Simulation summary

1. ZrScFe7 [Cm]: v2-sregTM electronic density of states near the Fermi level (within about 0.2 eV) 0.649 states/eV per atom, spin polarization ratio near the Fermi energy -17.63 %, largest local spin magnetic moment μ_spin 2.458 μB
2. PtAg3 [Pm-3m], +3% [111] uniaxial strain: r2SCAN+SOC V/N 16.8 Å^3/atom
3. MgZr4Ag [P4/mmm]: SevenNet-l3i5 (machine-learned potential) V/N 22.2 Å^3/atom
4. GdGaGe2O7 [P2_1/c]: r²SCAN √⟨u_a²⟩ of Ge at 298 K 0.067 Å, b-axis RMS displacement of Ge at 298 K 0.056 Å, root mean square atomic displacement (Ge, ∥ c, 298 K) 0.066 Å, √⟨u_a²⟩ of O at 298 K 0.095 Å, b-axis RMS displacement of O at 298 K 0.078 Å, root mean square atomic displacement (O, ∥ c, 298 K) 0.089 Å
5. Ca2Ag3ZnAl4 [P-4m2]: r²SCAN bulk modulus K 69 GPa
6. PdAu2Sb4 [C2/m]: r²SCAN 5p-projected electron count per Sb site in the occupied bands 3.3, occupied Sb 5p band centre relative to EF -3.39 eV
7. Mg8RuPd2 [Immm]: r²SCAN lightness (L*) 84, colour parameter a* -4, CIELAB b* (+ yellow, − blue) 4, chroma C* 5
8. Y2Co2Ni15 [R-3m]: r²SCAN D(EF) 0.99 per eV per atom
9. CrSe2 [P-3m1]: PBEsol+DMFT at 600 K with a fixed double counting, paramagnetic PM-state E_gap (DMFT) 0.0 eV, highest DMFT-calculated instantaneous local moment along the quantization axis 3.11 μB, largest long-lived local moment along one axis in paramagnetic DMFT 2.76 μB; vs experiment: CrSe2 (1H (trigonal prismatic) monolayer, P63/mmc): band gap 0.75 eV (monolayer, film, nanostructure, scanning tunneling spectroscopy)
10. Bi4SeS2 [R-3m]: r2SCAN+rVV10 bulk modulus K 39 GPa
11. ScMg3Pt4 [Pmma]: r²SCAN real part of the dielectric function at 633 nm -14, ε″(633 nm) 17
12. BaAgScS3 [P2_1/m]: r2SCAN+SOC (remark: The undoped crystal's own electrons and holes change the coefficient by 10 μV/K or more up to 10¹⁸ per cm³ at 900 K, and the second set's often at heavier doping and lower temperature too. Those values hang on the gap, and on giving electrons and holes the same relaxation time. r2SCAN usually makes a gap too narrow. HSE06 gives these bands a gap of 1.66 eV) intrinsic conductivity per unit relaxation time (σ/τ) at T = 600 K 0.00021 ×10¹⁸ per Ω m s, intrinsic conductivity per unit relaxation time (σ/τ) at T = 900 K 0.011 ×10¹⁸ per Ω m s
13. V4FeNi15 [P4/mmm]: r²SCAN unscreened plasma frequency 2.62 eV, square root of the mean-square Fermi velocity 1.85 ×10⁵ m/s, ρλ 17.4 ×10⁻¹⁶ Ω m², minimum plasma energy ħω_p 1.80 eV, maximum plasma energy ħω_p 2.95 eV, resistivity–mean free path product along the best axis 13.1 ×10⁻¹⁶ Ω m²
14. Ca2Ni3Sn [R-3m]: r²SCAN width of the hyperbolic region 0.00 eV, average interband ε₂ between 800 and 2500 nm 45
15. CsKLi2Te2 [P4mm]: r2SCAN+rVV10 electron band mass 0.30 m_e
16. Ag7VF12 [R-3]: HSE theoretical Eg (direct) 0.92 eV
17. H-LiTa3O8 [Pmma]: r²SCAN Bader volume averaged over Li sites 3.6 Å^3, Bader volume averaged over Ta sites 9.1 Å^3, Bader volume averaged over O sites 14.5 Å^3
18. hexagonal AuSn(10-11)/hexagonal Ru(10-10), fit 2: r2SCAN+rVV10 work of separation 3.17 J m⁻², minimum distance across the interface d_min 2.54 Å, contact potential difference Φ(film) − Φ(substrate) -0.468 eV
19. Al2Sn2Se3S [Fmm2]: OFR2 electronic density of states near the Fermi level (within about 0.2 eV) 0.269 states/eV per atom
20. TiSi39C40 [Pm]: HSE V/N 10.3 Å^3/atom
21. Y2Zn2GeSi [Pmmn]: r²SCAN Vzz(Y) 1.01 ×10²¹ V/m², EFG asymmetry parameter η at the Y site 0.02, Vzz(Ge) 0.51 ×10²¹ V/m², EFG asymmetry parameter η at the Ge site 0.24, abs(CQ) for Ge 2.42 MHz, frequency of the uppermost Ge NQR line 0.401 MHz
22. InGaSe3 [C2/m]: r2SCAN+rVV10 mean Bader charge on indium atoms 1.18 e, mean Bader charge on gallium atoms 1.04 e, mean Bader charge on selenium atoms -0.74 e
23. B7N4P3 [Cm], ultrathin sheet, 2-layer stack: r2SCAN+D3(BJ) cleavage energy 0.38 J m⁻²
24. NaNi2AlO6 [C2/m]: r²SCAN theoretical Eg 1.94 eV
25. Ca3La2Sn4 [P21/c]: r²SCAN Vzz(La) 6.42 ×10²¹ V/m², EFG asymmetry parameter η at the La site 0.78, abs(CQ) for La 32.0 MHz, frequency of the uppermost La NQR line 6.40 MHz
26. MgTi2O4 [Fd-3m], +1% biaxial strain parallel to (110): r²SCAN electronic density of states near the Fermi level (within about 0.4 eV) 0.601 states/eV per atom, energy difference ΔE with respect to the unstrained lattice 1.803 meV/atom, ⟨σ∥⟩ (tension positive) 2.662 GPa
27. VRhSb [F-43m], external pressure of 5 GPa: SCAN net magnetization 0.33 μB per atom
28. Mg5Rh6Sb [Immm]: r²SCAN N_4d(EF) of Rh in states/(eV·Rh atom) 0.41, N_5s(EF) of Sb in states/(eV·Sb atom) 0.025, N_5p(EF) of Sb in states/(eV·Sb atom) 0.21
29. Pb3CdSnS5 [R3m], -1% [0001] uniaxial strain: r²SCAN wavenumber of the lowest-lying optical phonon at the Brillouin zone centre (negative if imaginary) 25.11 cm^-1
30. double perovskite Nd2NiMnO6: r2SCAN+U B/G 2.08, longitudinal elastic wave velocity (vl) 6.33 km s⁻¹, vt 3.43 km s⁻¹, average speed of sound 3.83 km s⁻¹, TD 505 K, minimum lattice contribution to the thermal conductivity 1.4 W/mK
31. baryte (barium sulphate), Cl substitutional on O, Wyckoff position 4c at (0.19, 0.25, 0.55), growth conditions giving the defect its lowest formation energy: r2SCAN with HSE06 band edges defect formation energy at mid-gap 1.81 eV
32. AuSiP [R3m], electrons as charge carriers: r2SCAN+SOC (remark: The undoped crystal's own electrons and holes change the coefficient by 10 μV/K or more up to 10¹⁸ per cm³ at 900 K, and the second set's often at heavier doping and lower temperature too. Those values hang on the gap, and on giving electrons and holes the same relaxation time. r2SCAN usually makes a gap too narrow. HSE06 gives these bands a gap of 1.34 eV) (S²σ/τ)_max at room temperature 9.5 ×10¹⁰ W/(m K² s), (S²σ/τ)_max at T = 600 K 29 ×10¹⁰ W/(m K² s), (S²σ/τ)_max at T = 900 K 55 ×10¹⁰ W/(m K² s)